Ca2WO5 [C2]
functional: LAK
remark: doubtful
hole mass (harmonic mean over directions): 2.462 m_e

C10H8Cl2O4 [P-1, #2]
functional: r2SCAN+rVV10
mean Bader basin volume (C): 8.6 Å³
mean Bader basin volume (H): 6.1 Å³
mean Bader basin volume (O): 15.7 Å³
mean Bader basin volume (Cl): 28.2 Å³

amorphous Sb38Ge23S39
functional: r2SCAN+rVV10
remark: a learned potential made the glass
harmonic heat capacity (100 K): 0.215 J/(g K)
harmonic heat capacity (150 K): 0.262 J/(g K)
harmonic heat capacity (200 K): 0.287 J/(g K)
harmonic heat capacity (250 K): 0.301 J/(g K)
harmonic heat capacity (300 K): 0.309 J/(g K)
harmonic heat capacity (400 K): 0.318 J/(g K)

alpha-CoC2O4·2H2O
functional: r2SCAN+U+rVV10
volume: 8.9 Å³ per atom
experimental value: volume = 9.56 Å³/atom (298 K, diffraction)